First-principles data

r2SCAN run on rhombohedral Ru₃S₈ (space group R3̄) finished: ε_2^inter(0.5 eV) = 11, ε_2^inter(0.75 eV) = 4.3, ε_2^inter(1 eV) = 5.2, ε_2^inter(1.25 eV) = 8.5, ε_2^inter(1.5 eV) = 4.8, ε_2^inter(2 eV) = 5.7
r2SCAN+rVV10 run on Pb2SBr2 (space group Cmcm) finished: effective mass of electrons = 0.39 mₑ
PBEsol run on cubic YB₆ (space group Pm3̄m) finished: density of states within about 0.4 eV of the Fermi energy = 0.120 states/eV per atom
r2SCAN with HSE06 band edges run on tetragonal La₄Si₂O₇Se₃ (space group I4₁/amd), N substitutional on Se, 4b (0, 0.25, 0.38) (remark: further charges may be stable) finished: unpaired electron number in the q = 0 state = 1, unpaired electron number in the q = -1 state = 0.00
HSE06 run on Ba5In2Sb6 (space group Pbam) finished: calculated bandgap = 0.45 eV
r2SCAN run on triclinic Cu₃O₃F (space group P1̄) finished: ⟨q_Bader⟩(Cu) = 1.21 e, ⟨q_Bader⟩(O) = -0.97 e, ⟨q_Bader⟩(F) = -0.71 e
r2SCAN+rVV10 with HSE06 band edges run on trigonal La₂O₃(0001) on top of wurtz-stannite AgCd₂GaS₄(010) finished: valence band offset of La₂O₃ with respect to AgCd₂GaS₄ = -0.896 eV, conduction band offset of La₂O₃ with respect to AgCd₂GaS₄ = 2.15 eV
r2SCAN run on tetragonal Mn₂Ni (space group I4₁/amd) finished: total magnetic moment per atom = 0.00 μ_B/atom
r2SCAN+rVV10 with HSE06 band edges run on tetragonal Ga₄GeSb₂Te (space group I4̄2m), vacant Ge site (remark: further charges may be stable) finished: (−1/−2) level relative to the valence band maximum = 0.09 eV, (−1/−2) level's depth below the conduction band minimum = 0.83 eV
r2SCAN run on tetragonal LaNb₂Ga₄ (space group I4/mmm) finished: unscreened free-carrier plasma energy ħω_p = 3.24 eV, minimum unscreened ħω_p over polarizations = 2.86 eV, ħω of the lowest plasmon = 15.29 eV, percentage of solar radiation absorbed by an opaque slab = 47 %, light transmittance τ_v of a 10 nm layer = 21 %, bandwidth of hyperbolic dispersion = 0.00 eV
r2SCAN run on orthorhombic Ti₃Ta₂NbGe₄ (space group Amm2), (001) plane strained biaxially by +1% finished: density of states within about 0.2 eV of the Fermi energy = 0.342 states/eV per atom, energy relative to the unstrained structure = 2.883 meV/atom, average in-plane stress (tensile positive) = 3.020 GPa
r2SCAN+SOC run on Sr4NiPtCu2P4 (space group Imm2), -2% biaxial strain in the (001) plane finished: density of states within about 0.4 eV of the Fermi energy = 0.322 states/eV per atom, energy relative to the unstrained structure = 7.776 meV/atom, average in-plane stress (tensile positive) = -3.139 GPa
r2SCAN run on tetragonal CaZnGa₃ (space group I4̄m2) finished: E_form = -0.44 eV atom⁻¹
r2SCAN+rVV10 run on cubic PdCu₃(111) deposited on trigonal CaMg₂N₂(0001) finished: minimum atom–atom distance between film and substrate = 2.10 angstrom, interface dipole = 1.87 eV
r2SCAN+rVV10 run on graphite/single-layer arsenene junction finished: unrelaxed work of separation W_sep = 0.270 J/m2, interlayer distance = 3.558 angstrom, contact work function = 4.296 eV, sheet-induced vacuum level shift = 0.325 eV
r2SCAN run on PbSbF7 (space group P21) finished: shear elastic modulus = 9 GPa, modulus of elasticity = 23 GPa
r2SCAN+U run on MgNiTi2O6 (space group R3), at 300 K finished: lattice heat conductivity = 11 W m⁻¹ K⁻¹, lattice thermal conductivity without isotope scattering = 11 W m⁻¹ K⁻¹, lattice thermal conductivity at a crystallite size of 100 nm = 6.3 W m⁻¹ K⁻¹, lattice thermal diffusivity (D_lat) = 3.6 mm²/s, C_V = 3.01 MJ/(m³ K), heat-capacity-weighted anharmonic phonon linewidth as a percentage of frequency = 1.9
r2SCAN+rVV10 run on orthorhombic Sr₁₁InSb₉ (space group Iba2) finished: energy spacing of the two uppermost valence bands = 0.12 eV
r2SCAN run on monoclinic Li₃Y₂PuSe₆ (space group C2/m) finished: energy above the hull (EAH) = 0.0 meV/atom, energy of cohesion = 4.51 eV atom⁻¹, ρ_calc = 5.37 g/cm^3, formation energy with SOC = -1.885 eV atom⁻¹
r2SCAN run on W5SiB2 (space group I4/mcm) finished: bulk modulus = 323 GPa
r2SCAN+rVV10 run on In3Ga2Bi2 (space group C2/m) finished: C44 = 5.2 GPa, C55 = 6.9 GPa, C66 = 6.1 GPa, C15 = 4.8 GPa, C25 = 5.5 GPa, C35 = 5.6 GPa
r2SCAN+rVV10 run on monoclinic C₃H₁₀I₃NO₃Pb (space group C2) finished: C46 = -0.9 GPa
r2SCAN run on cubic K₂S (space group Fm3̄m) finished: V/N = 33.8 Å3/atom [observed: volume 33.65 Å³/atom (diffraction)]
r2SCAN+rVV10 run on monoclinic Cs₂PbCd₂Te₄ (space group C2/m) finished: effective mass of electrons = 0.45 mₑ